Within vdW-DF-cx, CoNiB (cobalt nickel boride) (Fmmm) is found to have a DOS near EF (about ±0.4 eV) of 0.999 states/eV per atom, a spin polarisation near the Fermi level of -19.17 % and a maximum spin magnetic moment on a single atom of 0.637 μB.
La3YO6 (lanthanum yttrium oxide) (P3m1) (+1% (0001) biaxial strain) was studied in HSEsol, where its calculated smallest direct gap equals 5.410 eV.
HgPt4S5 (mercury platinum sulfide) (C2/c) was studied in r²SCAN+rVV10 (remark: without LO-TO splitting), where its maximum zone-center phonon frequency (no LO-TO splitting) equals 462 1/cm.
C2NbSi (P3m1) was studied in MACE-MPA-0 (machine-learned potential), where its lowest optical phonon frequency at Γ (imaginary shown as negative) equals 121.0 1/cm.
MgSnP (magnesium tin phosphide) (P4/nmm) was studied in RPBE, where its calculated band gap equals 0.00 eV.
Fe2HfTiO6 (iron hafnium titanium oxide) (R3) was studied in DFT (r2SCAN), where its DOS near EF (about ±0.2 eV) equals 0.603 states/eV per atom, its spin polarisation near the Fermi level equals -18.04 % and its maximum spin magnetic moment on a single atom equals 1.996 μB.
hexagonal La2O2S (P-3m1) (+1.5% (0001) biaxial strain) was studied in PW91, where its harmonic mean of the directional hole effective masses equals 1.797 m0.
AgAs2BiS6 (P312) was studied in hybrid DFT (HSE06), where its magnetic moment per atom equals 0.00 μB per atom.
Within hybrid DFT (HSE06), KAuS2 (potassium gold sulfide) (P4/mbm) is found to have a calculated smallest direct band-gap energy Eg,dir of 2.40 eV.
Within r²SCAN+rVV10, InO4PSr (Pnma) is found to have a density ρ of 4.86 g/cm^3, a decomposition energy (negative if stable) of 85 meV per atom and an atomization energy per atom of 5.37 eV atom⁻¹.
LiTaF3 (P63/mmc) (-1.6% uniaxial strain along [1-100]) was studied in DFT (PBEsol), where its volume per atom equals 17.1 Å³/atom.
VSe2 (vanadium selenide) (P-3m1) was studied in DFT (PBE), where its E_f equals -0.70 eV atom⁻¹.
The (110) surface of ZrCu2Cd (Fm-3m) (6.8 Å film) was studied in DFT (PBE), where its mean nearest-neighbour (NN) spacing equals 2.734 Å, its extent of the slab's atomic coordinates along the surface normal equals 4.528 Å and its minimum interatomic distance equals 2.683 Å.
Within VASP (PBEsol with hybrid band edges), GaAs with 30% AlAs, doped with 10^19.4 cm⁻³ Zn, grown at 900 °C with anion share 0.6 and 10^−1 bar of hydrogen, annealed at 400 °C is found to have a log10 hole carrier concentration (cm-3) of 19.40, a decimal logarithm of the compensation charge density in cm⁻³ of 17.24, a log₁₀(solubility/cm⁻³) of 20.02 and a supersaturation in energy terms of -0.231 eV.
intermetallic IrPtCuBe (P4/nmm) was studied in DFT (r2SCAN), where its r2SCAN electron-phonon resistivity at 300 K in the lowest-resistivity direction equals 8.86 μΩ-cm, its ratio of the largest to the smallest principal resistivity calculated with r2SCAN equals 1.94, its phonon contribution to the resistivity at 77 K (Ziman formula, r2SCAN meta-GGA) equals 1.85 μΩ-cm, its temperature coefficient of resistivity (TCR) due to electron-phonon scattering at 300 K, calculated with r2SCAN equals 0.363 % per K, its τ_Drude (300 K, r2SCAN) equals 10.7 fs and its ħω_p (r²SCAN) equals 6.59 eV.
Within DFT (r2SCAN), NbSb (niobium antimonide) (P63/mmc) is found to have a density ρ of 8.42 g/cm^3, a decomposition energy (negative if stable) of 157 meV per atom, an atomization energy per atom of 4.69 eV atom⁻¹ and a Fermi-level density of states of 0.42 per eV per atom.
Within DFT (PBEsol), fluorite-type H2Nb ([001] axis strained uniaxially by +1.2%) is found to have a density ρ of 6.809 g/cm^3, a mean nearest-neighbour (NN) spacing of 1.959 Å, a minimum distance from Nb to its nearest neighbors of 1.959 Å, a longest Nb bond length in the first coordination shell of 1.959 Å and an average transverse strain of -0.398 %.
Within r²SCAN+D4, Br3C3N3O3 (Cm) is found to have an E_f of -0.23 eV atom⁻¹.
O5TeW (P21) was studied in hybrid DFT (HSE06), where its calculated band gap equals 3.50 eV.
Within DD-r²SCANH with spin-orbit coupling, Br2Pt6S5 (I-4m2) is found to have an energy by which the lowest direct gap exceeds the band gap with the DD-r2SCANH functional of 0.19 eV.
Measurements on GeLi2S4Zn (α, orthorhombic) find a density of 2.922 g/cm³ (calculated from X-ray cell). Measurements on GeLi2S4Zn (β, monoclinic, Pc) find a band gap of 3.49 eV. Within hybrid DFT (HSE06), GeLi2S4Zn (I-4) is found to have a calculated smallest direct band-gap energy Eg,dir of 4.01 eV, a density ρ of 2.88 g/cm^3 and a decomposition energy (negative if stable) of -23 meV per atom.
LiZnCrF6 (P312) was studied in r²SCAN+U, where its density ρ equals 3.96 g/cm^3 and its decomposition energy (negative if stable) equals 28 meV per atom.
Within r²SCAN+U, at 300 K with vibrations, BeMnF4 (beryllium manganese fluoride) (I41/amd) is found to have a finite-temperature volume V at 300 K (r²SCAN+U, vibrations included) of 10.91 Å³/atom.
Within DFT (r2SCAN), RbBa2YS4 (rubidium barium yttrium sulfide) (R-3m) is found to have a volume per atom of 31.1 Å³/atom.
intermetallic Pt2CuAg (P4/mmm) was studied in DFT (r2SCAN), where its density ρ equals 15.59 g/cm^3, its mean nearest-neighbour (NN) spacing equals 2.733 Å, its cell parameter a equals 3.865 Å, its c-axis length equals 4.003 Å and its average Ag-site bond length (12 nearest neighbors) equals 2.766 Å.
In experiments on K2AgP (Cmcm), the volume is 28.14 Å³/atom (diffraction). Within rSCAN, K2AgP (potassium silver phosphide) (Cmcm) is found to have a volume per atom of 28.0 Å³/atom.
MgIn2ZrN4 (magnesium indium zirconium nitride) (Pmn21) was studied in DFT (r2SCAN), where its calculated band gap equals 2.04 eV.
Experimentally, CaSi2 (P-3m1) has a volume of 22.25 Å³/atom (diffraction). CaSi2 (calcium silicide) (Fm-3m) was studied in DFT (r2SCAN), where its volume per atom equals 24.1 Å³/atom.
BCLuNi (P4/nmm) was studied in DFT (r2SCAN), where its density ρ equals 9.38 g/cm^3, its decomposition energy (negative if stable) equals -59 meV per atom, its atomization energy per atom equals 6.34 eV atom⁻¹ and its Fermi-level density of states equals 0.16 per eV per atom.
Within DFT (PBE), In2ScN3 (indium scandium nitride) (P-3m1) is found to have a harmonic mean of the directional hole effective masses of 0.420 m0, a Hill-averaged shear modulus GH of 100.1 GPa, a Hill-averaged Young's modulus of 251.8 GPa, an elastic stiffness coefficient c11 of 338.1 GPa and an elastic stiffness coefficient c12 of 102.2 GPa.
Within DFT (PBEsol), CCaP2 (R-3m) is found to have a lowest optical phonon frequency at Γ (imaginary shown as negative) of 134.3 1/cm.
Al2O7Rb2Sb2 (P-3m1) (in the K2Sb2Al2O7 lattice) was studied in rev-vdW-DF2, where its calculated band gap equals 3.37 eV.